First-principles data

According to r2SCAN, BaPtSi (P-6m2, No. 187) has a formation energy of -0.9 eV per atom. At the r2SCAN level, Zr5CSb3 (P6_3/mcm, No. 193) shows a formation energy of -0.9 eV per atom. At the r2SCAN level, Ba3Au2Al2 (Immm, No. 71) shows a formation energy of -0.5 eV per atom. According to r2SCAN, TiP2 (Pnma, No. 62) (no spin) has a formation energy of -0.9 eV per atom. At the r2SCAN+U level, FeVF6 (R-3, No. 148) shows a formation energy of -2.9 eV per atom. According to PBEsol, M'-YTaO4 has a formation energy of -3.4 eV per atom. Experiment gives it a formation enthalpy of -2067 kJ/mol (M' monoclinic, powder, 298 K, oxide melt solution calorimetry with literature oxide enthalpies). According to SCAN, AlPSe4 (I-4, No. 82) has a formation energy of -0.5 eV per atom. According to r2SCAN, K3FeAs2 (Ibam) has a formation energy of -0.4 eV per atom. According to r2SCAN, Ca4In3Ge4 (C2/m, No. 12) has a formation energy of -0.6 eV per atom. According to PBEsol, YCo4Ge2 (P4_2/mnm, No. 136) has a formation energy of -0.5 eV per atom. At the r2SCAN level, HfMoN (P3m1) shows a formation energy of -0.8 eV per atom. According to r2SCAN, Mg2AgH (I-4m2) has a formation energy of -0.1 eV per atom. According to r2SCAN+rVV10, Zr2Te4O11Cl2 (P-1, No. 2) has a formation energy of -2.0 eV per atom. At the PBE level, LuMnFe2Be2 (Cmmm, No. 65) shows a formation energy of -0.1 eV per atom. According to r2SCAN+rVV10, PbW2O2Cl6 (Immm, No. 71) has a formation energy of -1.5 eV per atom. At the PBE level, HfWTiC (P-6m2) (remark: doubtful: it includes the strain energy of another functional's geometry) shows a formation energy of -0.3 eV per atom.